With r2SCAN, we obtain for Pd$_2$Te (space group I4/mmm) a lattice parameter a of 3.621 Å, a unit-cell edge length c of 8.184 Å, a mass density of 10.53 g/cm3, a mean nearest-neighbour distance of 2.697 Å and a shortest interatomic distance d$_{min}$ of 2.697 Å. With r2SCAN, we obtain for WSi$_3$C$_4$ (space group Amm2) a lattice parameter a of 3.070 Å, a b of 6.348 Å, a unit-cell edge length c of 9.128 Å, a mass density of 5.902 g/cm3 and a mean nearest-neighbour distance of 1.902 Å. With r2SCAN, we obtain for W$_4$Mo$_3$ (space group R$\bar{3}$m) a lattice parameter a of 4.471 Å, a unit-cell edge length c of 19.16 Å, a mass density of 15.37 g/cm3, a mean nearest-neighbour distance of 2.736 Å, a shortest Mo–neighbor distance in the first coordination shell of 2.736 Å and a first-shell Mo bond distance (max.) of 2.739 Å. Calculations on iron vanadate-IV with r2SCAN (remark: not the ground state) yield a lattice parameter a of 4.491 Å, a b of 5.515 Å and a unit-cell edge length c of 4.781 Å. When FeVO4 (P2/c) is measured, a = 4.511, b = 5.527, c = 4.851 Å (on the paper's own axes). Calculations on a substitutional Se impurity at the S site (4-fold site) in LaScNiS$_3$ (space group P2$_1$/m) (substitution level 1/12) with r2SCAN yield a lattice parameter a of 7.782 Å, a b of 3.789 Å, a unit-cell edge length c of 8.369 Å, an avg. dopant–NN distance (4 neighbors) of 2.492 Å and a volume change per atom of 0.843 %. With PBEsol, we obtain for UCuSb (space group P6$_3$/mmc) a lattice parameter a of 4.876 Å and a unit-cell edge length c of 5.580 Å. With r2SCAN, we obtain for a substitutional Zn impurity at the Ga site (site 2 of 2) in Ga$_3$AlAs$_2$Sb$_2$ (space group C2) (substitution level 1/12) a lattice parameter a of 13.20 Å, a b of 5.895 Å, a unit-cell edge length c of 5.897 Å, an avg. dopant–NN distance (4 neighbors) of 2.537 Å and a volume change per atom of -0.244 %. With r2SCAN, we obtain for In$_2$Al$_2$NP$_3$ (space group P3m1) a lattice parameter a of 3.857 Å, a unit-cell edge length c of 12.71 Å, a mass density of 3.962 g/cm3 and a mean nearest-neighbour distance of 2.305 Å. Calculations on GaV4S8 (space group F-43m) with r2SCAN+rVV10 yield a lattice parameter a of 9.658 Å. Experimentally, it has a = 9.665 Å (295 K, synchrotron powder X-ray diffraction). Calculations on zirconium triselenide (space group P2$_1$/m) (uniaxial [010] strain of +1%) with r2SCAN+D3(BJ) yield a lattice parameter a of 5.419 Å, a b of 3.797 Å, a unit-cell edge length c of 9.451 Å, a mass density of 5.653 g/cm3, a mean nearest-neighbour distance of 2.541 Å and a shortest Se–neighbor distance in the first coordination shell of 2.344 Å. In the lab, ZrSe3 (P21/m) shows a = 5.415, b = 3.753, c = 9.473 Å (295 K, powder X-ray diffraction, on the paper's own axes). With r2SCAN, we obtain for Hf substituting for Ti (10-fold site) in Ti3Bi (space group C2/c) (1 in 24) a lattice parameter a of 12.01 Å, a b of 10.76 Å, a unit-cell edge length c of 5.338 Å, an avg. dopant–NN distance (10 neighbors) of 2.784 Å and a volume change per atom of 0.714 %. Calculations on Au$_6$Si (space group P4/mmm) with r2SCAN yield a lattice parameter a of 4.193 Å and a unit-cell edge length c of 7.029 Å. Calculations on copper(I) nitrate (space group R$\bar{3}$c) with r2SCAN yield a lattice parameter a of 4.685 Å and a unit-cell edge length c of 15.60 Å. With PBEsol, we obtain for KCuH$_2$ (space group C2/m) a lattice parameter a of 11.05 Å, a b of 4.617 Å, a unit-cell edge length c of 5.607 Å, a mass density of 2.810 g/cm3, a mean nearest-neighbour distance of 1.979 Å and a β (conventional cell) of 120.2 deg. Calculations on NaVSi$_2$O$_6$ pyroxene with revPBE+D3 yield a lattice parameter a of 9.684 Å, a b of 8.679 Å, a unit-cell edge length c of 5.270 Å and a β of 105.68 deg. Experimentally, NaVSi2O6 (C2/c) has a = 9.634, b = 8.741, c = 5.296 Å (on the paper's own axes). Calculations on platinum(II) sulfide (space group P4$_2$/mmc) ((001)-plane biaxial strain: -0.75%) with r2SCAN yield a lattice parameter a of 3.470 Å, a unit-cell edge length c of 6.148 Å, a mass density of 10.19 g/cm3, a mean nearest-neighbour distance of 2.318 Å, a shortest S–neighbor distance in the first coordination shell of 2.318 Å and a first-shell S bond distance (max.) of 2.318 Å. In the lab, unstrained PtS (P42/mmc) shows a density of 10.04 g/cm³ (300 K). In the lab, unstrained PtS (cooperite, P42/mmc) shows a = 3.47, c = 6.11 Å (298 K, X-ray diffraction).